Experiment gives GeO2 (P42/mnm) a volume of 9.22 Å³/atom (diffraction).
Task: estimate the DFT-PBE result for tetragonal GeO$_2$.
Answer: volume 9.8 A^3/atom

Q: What does DFT-r2SCAN give for Ga1 N2 Y1 [P$\bar{4}$m2]?
A: The hole effective mass (harmonic mean over directions) is 1.420 m_0.

Task: estimate the DFT-r2SCAN result for Ba1 Ge2 Mg2 [I4/mmm].
Answer: mass per unit volume 4.45 g/cm3, formation energy ΔE$_{cp}$ relative to the most competing phases -13 meV atom⁻¹, cohesive energy E$_c$ 3.20 eV/atom and N(E$_F$) 0.17 per eV per atom

Task: estimate the DFT-PBEsol result for In1 N2 Sc1 [P4/nmm].
Answer: elastic stiffness constant C$_{13}$ 130.4 GPa, elastic stiffness constant C$_{33}$ 317.7 GPa, elastic stiffness constant C$_{44}$ 134.8 GPa, polycrystalline Poisson's ratio ν (Hill average) 0.240, v$_L$ (polycrystal) 7.384 km s⁻¹ and polycrystalline shear wave velocity 4.317 km s⁻¹

Q: What does VASP (PBEsol with hybrid band edges) give for CdTe:As (20% CdSe, [As] = 10^17.3 cm⁻³, growth temperature 700 °C, anion share 0.1) (remark: in holes, at the solubility limit)?
A: The log10 doping limit (cm⁻³) is 15.67.

Q: What does DFT-r2SCAN give for Cl4 K2 Mg1 [I4/mmm]?
A: The volume is 27.2 A^3/atom.

Q: What does r2SCAN+D4 give for Cl1 H1 O3 [P1]?
A: The mass per unit volume is 1.96 g/cm3 and the formation energy ΔE$_{cp}$ relative to the most competing phases is 272 meV atom⁻¹.

Q: What does r2SCAN, of the electrons alone, at long wavelengths give for Cs2 O4 U1 [I4/mmm]?
A: The RI is 1.950 and the birefringence magnitude is 0.204.